DFT results

ScOs$_{2}$ (Fd-3m, #227) (compare: structure) was studied in PBEsol, where its PBEsol equilibrium volume equals 16.32 Å³ per atom and its PBEsol formation energy equals -0.282 eV/atom.

Pd2AgGa (P4/mmm) (compare: mixture) was studied in PBEsol, where its PBEsol equilibrium volume equals 14.84 Å³ per atom and its PBEsol formation energy equals -0.462 eV/atom.

Within PBEsol, Mg$_{5}$Ir$_{2}$Pt (I4$_{1}$/amd, #141) (compare: mixture) is found to have a PBEsol equilibrium volume of 15.77 Å³ per atom and a PBEsol formation energy of -0.384 eV/atom.

Within PBEsol, potassium tantalate (Ima2, #46) (compare: structure) is found to have a PBEsol equilibrium volume of 15.48 Å³ per atom and a PBEsol formation energy of -2.661 eV/atom. In the lab, KTaO3 (Pm-3m) shows a volume of 12.69 Å³/atom (298 K, diffraction). In the lab, KTaO3 (perovskite, Pm-3m) shows a formation enthalpy of -1408 kJ/mol (powder, calorimetry).

lutetium tantalate (P2$_{1}$, #4) (compare: structure) was studied in PBEsol, where its PBEsol equilibrium volume equals 11.08 Å³ per atom and its PBEsol formation energy equals -3.249 eV/atom. Experimentally, LuTaO4 (P2/c) has a volume of 11.92 Å³/atom (diffraction).

Th2N2Te (P-3m1) (compare: structure) was studied in PBEsol, where its PBEsol equilibrium volume equals 21.28 Å³ per atom and its PBEsol formation energy equals -1.794 eV/atom. Measurements on Th2N2Te (I4/mmm) find a volume of 21.81 Å³/atom (diffraction).

rhodium oxyhydroxide (R3m, #160) (compare: structure) was studied in PBEsol, where its PBEsol equilibrium volume equals 9.06 Å³ per atom and its PBEsol formation energy equals -0.915 eV/atom.

MgBe3SiC3 (P21/m) (compare: mixture) was studied in PBEsol, where its PBEsol equilibrium volume equals 8.45 Å³ per atom and its PBEsol formation energy equals -0.148 eV/atom.

ThOs$_{3}$B$_{2}$ (P6/mmm, #191) (compare: mixture) was studied in PBEsol, where its PBEsol equilibrium volume equals 13.54 Å³ per atom and its PBEsol formation energy equals -0.368 eV/atom.

Within PBEsol, alpha-sodium hydroxide (compare: structure) is found to have a PBEsol equilibrium volume of 10.41 Å³ per atom and a PBEsol formation energy of -1.356 eV/atom. Experimentally, it has a formation enthalpy of -425 kJ/mol, or -1.47 eV/atom (rhombic, 298 K). Experimentally, NaOH (P21/m) has a volume of 10.98 Å³/atom (diffraction).

Within PBEsol, TaWSi4 (P6222) (compare: mixture) is found to have a PBEsol equilibrium volume of 13.78 Å³ per atom and a PBEsol formation energy of -0.481 eV/atom.

Within PBEsol, TcAl$_{2}$ (I4/mmm, #139) (compare: structure) is found to have a PBEsol equilibrium volume of 14.20 Å³ per atom, a PBEsol formation energy of -0.375 eV/atom and a PBEsol max. site moment of 0.25 Bohr magnetons.

Li$_{3}$Cu$_{2}$SbO$_{6}$ (C2/c, #15) (compare: mixture) was studied in PBEsol, where its PBEsol equilibrium volume equals 9.66 Å³ per atom, its PBEsol formation energy equals -1.432 eV/atom and its PBEsol max. site moment equals 0.31 Bohr magnetons.

Within PBEsol, Ti$_{2}$ZnN (P6$_{3}$/mmc, #194) (compare: structure) is found to have a PBEsol equilibrium volume of 12.75 Å³ per atom and a PBEsol formation energy of -1.137 eV/atom.

KCdAs (P6$_{3}$/mmc, #194) (compare: structure) was studied in PBEsol, where its PBEsol equilibrium volume equals 29.27 Å³ per atom and its PBEsol formation energy equals -0.388 eV/atom.

NiPdTe2 (P-3m1) (compare: elements) was studied in PBEsol, where its PBEsol equilibrium volume equals 19.38 Å³ per atom and its PBEsol formation energy equals -0.292 eV/atom.